Calculated properties

Compound & Space group & System & Theory & Remark & Result & experiment \\
\hline
SrRh$_{2}$SiAs & I4mm, no. 107 & - & r²SCAN+D3(BJ) & - & theoretical VBM–CBM gap 0.00 eV & - \\
FeNi$_{2}$Al$_{3}$ & P4/mmm, no. 123 & - & r2SCAN & - & bulk elastic modulus 158 GPa & - \\
Ru$_{4}$Al$_{3}$Si & P4/mmm, no. 123 & - & r2SCAN & - & average volume per atom 13.0 Å³/atom & - \\
Ca$_{2}$SrUO$_{6}$ & R$\bar{3}$, no. 148 & - & PBEsol & - & enthalpy of formation -3.14 eV/atom & - \\
AgCuGa$_{2}$Se$_{4}$ & I$\bar{4}$, no. 82 & - & r2SCAN & - & static dielectric constant 11.5 & - \\
WIr$_{2}$Zn$_{2}$ & Cmmm, no. 65 & - & r2SCAN & - & average volume per atom 14.9 Å³/atom & - \\
ordered MgSe$_{0.75}$S$_{0.25}$ & Pmn2$_{1}$, no. 31 & (0 1 0) surface, terminated by Mg$_{2}$Se$_{2}$ over Mg$_{2}$SeS & r²SCAN+rVV10 & - & surface energy γ 0.62 J m-2 & - \\
Ra$_{2}$OAtF & C2/m, no. 12 & - & r2SCAN & - & electronic band gap at the r2SCAN level without SOC 2.72 eV & - \\
SbS2 & C2/m & sheet, 1 layer & MACE-MPA-0+D3(BJ) (machine-learned potential) & - & cleaving energy 0.52 J m-2 & - \\
Mn2V3W(PO4)6 & P1 & - & r²SCAN+U & - & ⟨q$_{Bader}$⟩(Mn) 1.63 e; ⟨q$_{Bader}$⟩(V) 2.08 e; ⟨q$_{Bader}$⟩(W) 3.00 e; ⟨q$_{Bader}$⟩(P) 3.90 e; ⟨q$_{Bader}$⟩(O) -1.50 e & - \\
Mg2Mn3O8 & Pmn21 & - & r²SCAN+U & - & single-crystal elastic constant C44 38.8 GPa; single-crystal elastic constant C55 56.5 GPa; single-crystal elastic constant C66 110 GPa & - \\
Zn$_{3}$BeSe$_{4}$ & I$\bar{4}$2m, no. 121 & - & r2SCAN & - & 1D u$_{rms}$(Zn) at 298 K 0.105 angstrom; 1D u$_{rms}$(Be) at 298 K 0.102 angstrom; 1D u$_{rms}$(Se) at 298 K 0.088 angstrom & - \\
Zn$_{3}$InAlSe$_{6}$ & R3, no. 146 & - & r²SCAN+rVV10 & - & average volume per atom 24.3 Å³/atom & - \\
InFeGaF$_{6}$ & C2, no. 5 & parallel spins & PBEsol+U & doubtful: the cell isn't fully relaxed & theoretical VBM–CBM gap 3.03 eV & - \\
PbAlIO$_{6}$ & P312, no. 149 & - & r2SCAN & - & theoretical VBM–CBM gap 2.50 eV & - \\
SrZnInCdGa & C2, no. 5 & - & OFR2 & - & average volume per atom 23.0 Å³/atom & - \\
BaAgF$_{6}$ & P$\bar{1}$, no. 2 & - & r2SCAN & - & bulk elastic modulus 42 GPa & - \\
MgVGaO4 & Imma & neutral Mg vacancy, 28-atom cell & r²SCAN+D3(BJ) & - & density of states N(E) averaged over approximately E$_{F}$ ± 0.4 eV 0.201 states/eV per atom; spin polarization near the Fermi level 99.98 %; M$_{tot}$ per cell 6 μ_B; max. atomic spin moment m$_{s}$ 1.209 μ_B & - \\
Cu3Au-type TiPt$_{3}$ & - & iron incorporated on the platinum sublattice, substituted fraction x = 1/24 & HSE03 & doubtful & M$_{tot}$ per cell 1.322 μ_B & - \\
single-layer WS$_{2}$/Tl (10$\bar{1}$0) interface & - & - & r²SCAN+rVV10 with HSE06 band edges & this method failed a lab check: a barrier's change between two contacts, against spectra & Schottky barrier height for electrons 0.328 eV; Schottky barrier height for holes 1.74 eV & - \\
TiNiGe & P$\bar{6}$2m, no. 189 & P = 5 GPa & N12 & - & theoretical VBM–CBM gap 0.00 eV & - \\
La$_{2}$Cu$_{3}$Ga & Pmm2, no. 25 & - & r2SCAN & - & ε$_{2}$ at 3 eV excluding the intraband (Drude) term 8.7; ε$_{2}$ at 5 eV excluding the intraband (Drude) term 6.6 & - \\
chalcopyrite-type CuPN$_{2}$ & - & (100) in-plane biaxial strain of +1.6% & vdW-DF-cx & - & average volume per atom 9.9 Å³/atom & - \\
Ba$_{2}$OTe & P4/nmm, no. 129 & - & HSE06 & - & theoretical VBM–CBM gap 1.29 eV & band gap 2.93 eV (single crystal, optical absorption edge) \\
BaPtSi$_{3}$ & I4mm, no. 107 & (1 0 0) surface, slab thickness = 11.0 Å & HISS & - & vacuum work function 3.65 eV & - \\
AgCuZnSnSe$_{4}$ & I$\bar{4}$, no. 82 & silver monovacancy, at the allowed chemical potentials that minimize its formation energy & r²SCAN+rVV10 with HSE06 band edges & - & E$_{form}$ at the VBM (q = 0) 0.73 eV; E$_{form}$ at the VBM (q = -1) 0.76 eV & - \\
ordered Sr$_{0.75}$Ca$_{0.25}$ & C2/m, no. 12 & - & r2SCAN & - & enthalpy of formation 0.01 eV/atom & - \\
MgMoN$_{2}$ & P6$_{3}$/mmc, no. 194 & - & G0W0 from r²SCAN (with r²SCAN's spin-orbit coupling added) & - & theoretical direct bandgap E$_{g}$,dir (G0W0 with SOC) 2.17 eV; theoretical difference between the direct and fundamental band gaps (G0W0+SOC) 0.90 eV & - \\
Hg$_{2}$PdCu$_{3}$ & P$\bar{3}$m1, no. 164 & - & r2SCAN & - & lowest optical phonon frequency at Γ (imaginary shown as negative) 53.97 cm⁻¹ & - \\
Ba$_{2}$IrCu & R3m, no. 160 & P = 0.5 GPa & r2SCAN & - & lowest optical phonon frequency at Γ (imaginary shown as negative) 56.37 cm⁻¹ & - \\
Pm-3m CsPbF3(100) on P-3m1 La2O2S(0001) & - & - & r²SCAN+rVV10 & - & work of separation 0.62 J m-2; minimum distance across the interface d$_{min}$ 2.24 angstrom; interface dipole barrier -0.23 eV & - \\
CsMgH$_{3}$ & R$\bar{3}$m, no. 166 & - & r2SCAN & - & E_above_hull 0.0 meV/atom; E$_{coh}$ 2.21 eV/atom; ρ 3.20 g/cm^3 & - \\